First-principles data

We ran r²SCAN on C15 TiFe2 (space group Fd-3m) and found that its formation energy is -0.2 eV/atom. In the lab, TiFe2 (P63/mmc) shows a formation enthalpy of -81.6 kJ/mol (at 298 K, by solution calorimetry).
We ran r2SCAN+rVV10 on C11H7Br2N5O6 (space group P-1) and found that its formation energy is -0.2 eV/atom.
When Pd3AuY2 (space group P4mm) is calculated with r²SCAN, the formation energy is -0.8 eV/atom.
When Cr2HoNaO8 (space group I-4m2) is calculated with r²SCAN, the formation energy is -2.4 eV/atom.
When Ta5Hf (space group Cmmm) is calculated with r²SCAN, the formation energy is 0.1 eV/atom.
We ran r²SCAN on IrTi (space group Cmcm) and found that its formation energy is -1.0 eV/atom.
When Mo3Nb4Ti (space group Pmmm) is calculated with r²SCAN, the formation energy is -0.1 eV/atom.
We ran rSCAN on PbBa4Te5 (space group I4/mmm) (remark: doubtful: it includes the strain energy of another functional's geometry) and found that its formation energy is -1.7 eV/atom.